We ran GAM on Pb₃SnS₄ [C2/m, no. 12] and found that its theoretical min. direct gap is 0.709 eV.
When an ultrathin sheet of PbZnTe₂ [R3m, no. 160] (2-layer-thick film) is calculated with r2SCAN+D3(BJ), the theoretical min. direct gap is 1.487 eV.
We ran GLLB-SC on CdHgZn₂Se₄ [P4̄2m, no. 111] (with the lattice vectors of CdHgZn₂S₄) and found that its theoretical min. direct gap is 1.451 eV.
When wurtzite ZnPo is calculated with hybrid DFT (HSE06), the theoretical min. direct gap is 0.460 eV.
When LiTaPtHg [F4̄3m, no. 216] is calculated with hybrid DFT (HSE06), the theoretical min. direct gap is 1.620 eV.
When Ge₆Se₅Te [C2/m, no. 12] ([010] axis strained uniaxially by +1%) is calculated with DFT (r2SCAN) (remark: doubtful: the gap is so narrow that the bands may be crossed or inverted), the theoretical min. direct gap is 0.131 eV.
When an ultrathin sheet of MgCl₂ is calculated with HSE12s, the theoretical min. direct gap is 7.673 eV and the harmonic mean of the directional hole effective masses is 0.957 m₀.
We ran r2SCAN50 on InGaAl₈As₄P₆ [Pm, no. 6] ((001) biaxial strain, ε_∥ = +1.5%, ε_⊥ = 0) and found that its theoretical min. direct gap is 4.307 eV.
We ran HSE06@PBE on B₂PAs [P3m1, no. 156] and found that its theoretical min. direct gap is 3.264 eV.
We ran HSE06+D3(BJ) on C₅₂H₄₆O₄ [P1̄, no. 2] (at 1 GPa) and found that its theoretical min. direct gap is 2.651 eV.
When Hg₂ZnSTe₂ [Cm, no. 8] is calculated with hybrid DFT (HSE06), the theoretical min. direct gap is 0.510 eV and the harmonic mean of the directional hole effective masses is 0.121 m₀.
When perovskite KTaO₃ ([001] axis strained uniaxially by -2.4%) is calculated with hybrid DFT (HSE06), the theoretical min. direct gap is 4.221 eV. In the lab, unstrained KTaO3 (Pm-3m) shows a smallest direct gap of 4.15 eV (295 K, spectroscopic ellipsometry).